Simulation summary

r2SCAN meta-GGA predicts that hexagonal U₅Co₆B₂ (space group P6/mmm) has a mass per unit volume of 14.61 g/cm^3, a formation energy ΔE_cp relative to the most competing phases of 93 meV atom⁻¹, an energy of cohesion of 5.38 eV per atom and a total DOS at the Fermi energy of 0.69 per eV per atom.
GGA-PBE predicts that monoclinic Cd₄P₆ICl (space group C2) (under biaxial strain of +0.8% in the (010) plane) has a V/N of 24.3 Å^3/atom.
HSE06 hybrid DFT predicts that monoclinic NaAgP₂S₆ (space group C2) has a magnetic moment per atom of 0.00 Bohr magnetons per atom.
r2SCAN meta-GGA gives orthorhombic WFeP (space group Pnma) a mass per unit volume of 12.61 g/cm^3, a formation energy ΔE_cp relative to the most competing phases of 25 meV atom⁻¹, an energy of cohesion of 5.62 eV per atom and a total DOS at the Fermi energy of 0.59 per eV per atom.
GGA-PBE gives orthorhombic Cs₂HfP₂ (space group Ibam) a mass per unit volume of 4.40 g/cm^3, a formation energy ΔE_cp relative to the most competing phases of -12 meV atom⁻¹ and an energy of cohesion of 3.67 eV per atom.
r2SCAN meta-GGA gives tetragonal Mn₄Co₄C (space group I4/mmm) a magnetic moment per atom of 1.98 Bohr magnetons per atom.
r2SCAN meta-GGA predicts that hexagonal CaHg₃ (space group P6₃/mmc) has a V/N of 24.6 Å^3/atom.
MS2 gives Sr (space group Fm-3m) a V/N of 55.2 Å^3/atom. Experimentally, it has a volume of 56.32 Å³/atom (diffraction).
PET-OMAD predicts that tetragonal LiSrPd (space group P4/nmm) has a temperature derivative of pressure at constant volume and 300 K from a machine-learned interatomic potential of 2.05 MPa/K.
r2SCAN meta-GGA predicts that a neutral V_Si center in reidite (ZrSiO₄) has a total magnetic moment difference (cell with one vacancy minus perfect cell) of 0.00 μ_B.
r2SCAN meta-GGA gives hexagonal AgGa (space group P6̄m2) a ⟨v_F⟩ of 12.17 10⁵ m/s, a Drude plasma energy ħω_p averaged over directions of 7.817 eV, a basal-plane Drude plasma energy ħω_p of 7.822 eV, a c-axis Drude plasma frequency of 7.808 eV, a ρ × λ (directional average) of 10.58 10⁻¹⁶ Ω m² and a resistivity–mean free path product in the basal plane of 10.57 10⁻¹⁶ Ω m².
r2SCAN meta-GGA gives orthorhombic InS (space group Pnnm) a mass per unit volume of 4.91 g/cm^3, a formation energy ΔE_cp relative to the most competing phases of -37 meV atom⁻¹ and an energy of cohesion of 3.38 eV per atom. When InS (Pnnm) is measured, the density is 5.2 g/cm³ (orthorhombic, 298 K).
HSEsol gives cubic ZnSe (under biaxial strain of +2% in the (111) plane) a computed minimum direct band gap of 2.125 eV. In the lab, unstrained ZnSe (cubic, F-43m) shows a band gap of 2.8 eV.
r2SCAN+rVV10 gives monoclinic RbGeCl₃ (space group P2₁/m) an electron Fröhlich coupling constant α of 4.50, a Fröhlich polaron binding energy for electrons of 106.9 meV, a hole Fröhlich coupling constant α of 6.52, a ⟨ħω_LO⟩ of 23 meV and a static dielectric constant ε_0 in the Fröhlich polaron model of 5.6.
rev-vdW-DF2 gives trigonal ordered HfTe₀.₅S₁.₅ (space group P3̄m1) a mass per unit volume of 6.76 g/cm^3 and a total DOS at the Fermi energy of 0.18 per eV per atom.
r2SCAN meta-GGA predicts that tetragonal Ra₅Ge₃ (space group I4/mcm) has a magnetic moment per atom of 0.00 Bohr magnetons per atom.
PBEsol+DMFT at 600 K gives triclinic Hg₂FeWO₆ (space group P1̄) (double counting: following, kelvin: 600) a proportion of states on the magnetic ions at the poorer edge of the DMFT band gap, defined as 0 if the gap is absent or set by a broad band of 5 %.
r2SCAN meta-GGA gives KNaPtC2 (space group P63mc) a mass per unit volume of 4.42 g/cm^3, a formation energy ΔE_cp relative to the most competing phases of 85 meV atom⁻¹ and an energy of cohesion of 4.65 eV per atom.
GGA-PBEsol gives tetragonal Sr₂ZnN₂ (space group I4/mmm) a frequency of the lowest Γ-point optical mode (negative values denote imaginary frequencies) of 110.2 cm^-1, an average κ_L at room temperature of 6.425 W/(m·K), a phonon thermal conductivity κ_ph in the plane normal to c at room temperature of 5.840 W/(m·K), a c-axis phonon thermal conductivity κ_ph at room temperature of 7.594 W/(m·K) and an average κ_L at room temperature (isotopically pure) of 6.576 W/(m·K).
a calculation of effective masses (r2SCAN on HSE06's structure, without spin-orbit coupling) gives rhombohedral MgCdSn₂O₆ (space group R3) a smallest principal effective mass of holes of 2.32 mₑ, an effective hole mass m_h* along the direction of largest mass of 4.05 mₑ, an energy separation between the highest and second-highest valence bands at the VBM k-point of 0.23 eV, a smallest vertical gap to the next band up among states near the conduction band edge of 3.71 eV and a minimum energy spacing between the highest and second-highest valence bands near the band edge of 0.00 eV.
r2SCAN+U gives Mn9O10 (space group C2/m) a mass per unit volume of 5.13 g/cm^3, a formation energy ΔE_cp relative to the most competing phases of 45 meV atom⁻¹ and a total DOS at the Fermi energy of 0.25 per eV per atom.
r2SCAN meta-GGA predicts that trigonal BaNi₂MnO₆ (space group P312) has a formation energy per atom of -1.83 eV per atom.
PET-OMAD-S (machine-learned potential) gives Au2Bi (space group Fd-3m) (at 6 GPa) (remark: without LO-TO splitting) a top zone-centre optical mode of 211 cm^-1.
MACE-MPA-0 (machine-learned potential) predicts that trigonal ordered Mg₀.₅Zn₀.₅O (space group P3m1) (under biaxial strain of -1.5% in the (0001) plane) has an energy relative to the unstrained structure of 3.747 meV atom⁻¹ and a mean in-plane stress σ_∥ (positive = tensile) of -3.337 GPa.